Calculated properties

Ag2ZnIn2S5 [Cm] by hybrid DFT (HSE06) => calculated electronic band gap 1.2 eV
tetragonal zircon BiVO4 [I41/amd] by DFT (r2SCAN) (remark: without LO-TO splitting) => highest phonon wavenumber at q = 0 (without LO–TO splitting) 877 cm-1; vs measured: highest zone-centre phonon = 858 cm⁻¹ (Raman)
BaSrMo2O6 [Fm-3m] by DFT (r2SCAN) => largest atomic magnetic moment 0.80 μB, μ_0M 0.00 T, abs((N_↑ − N_↓)/(N_↑ + N_↓)) at E_F 0.00 %, ferromagnetic stabilization energy relative to the lowest competing magnetic order -111 meV per magnetic atom
film of Pnma LaCrO3(100) on F-43m InSb(110) by r2SCAN+rVV10 => separation work 0.814 J/m2, closest atomic contact across the interface 2.17 Å, interface dipole -0.669 eV
SiC [P63mc], (10-12) surface, ending in C (out of Si2C) over Si, C (out of SiC), Si, C (out of SiC2), C (out of SiC), half a plane of Si, Si, SiC, Si, 2 C, C (out of SiC), Si2C, Si, Si, C, 2 C, SiC, 2 Si, Si and C by DFT (r2SCAN) => work function φ 5.0 eV; vs measured: SiC (phase not stated): work function = 3.5 eV (effective Richardson value, thermionic emission)
WC-type HfS by DFT (r2SCAN) => interband ε_2 at 0.5 eV 16, interband ε_2 at 0.75 eV 13, interband ε_2 at 1 eV 13, interband ε_2 at 1.25 eV 15, interband ε_2 at 1.5 eV 17, interband ε_2 at 2 eV 22
amorphous Si23Te77 by r2SCAN+rVV10 (remark: a learned potential made the glass) => volumetric mass density 4.783 g/cm^3, E 16.850 GPa, mean coordination number 2.503, avg. bond length 2.607 Å, formation energy per atom 0.046 eV atom⁻¹
film of Pmmn Cu3Ge(001) on Fm-3m TiN(100) by r2SCAN+rVV10 => separation work 1.58 J/m2, closest atomic contact across the interface 2.03 Å, ΔΦ (film relative to the substrate) 1.68 eV
ScZr2N3 [Pnma], (010) surface by DFT (r2SCAN) => E_surf 1.5 J/m2
CaMgSn2S4 [R3m] by r2SCAN+rVV10 => ρ_calc 4.00 g/cm^3, atomization energy per atom 4.12 eV atom⁻¹
MnCoAs [P-62m] by DFT (r2SCAN) => product of resistivity and electron mean free path along the least favourable axis 25.1 ×10⁻¹⁶ Ω m², transport spin polarisation 35 %
C4H3N3O4Zn [Pca2_1] by r2SCAN+rVV10 => N 2p electron count per atom (filled states) 3.1, occupied N 2p band center relative to the valence band maximum -5.24 eV, H 1s electron count per atom (filled states) 0.7, occupied H 1s band center relative to the valence band maximum -6.00 eV
Mg3CrN3 [P6_3/mmc] by hybrid DFT (HSE06) => calculated electronic band gap 1.6 eV
Pd3CuIn2(110) surface [P4/mmm], 9.2 Å thick layer by r2SCAN+SOC => DOS within ~0.2 eV of E_F 0.427 states/eV per atom
NaNbO2 [P6_3/mmc] by DFT (r2SCAN) => static k value 11
AuSbTe(110) surface [C2/c], top layer AuTe, then Sb, from the bulk band edges by hybrid DFT (HSE06) => surface electron affinity 4.5 eV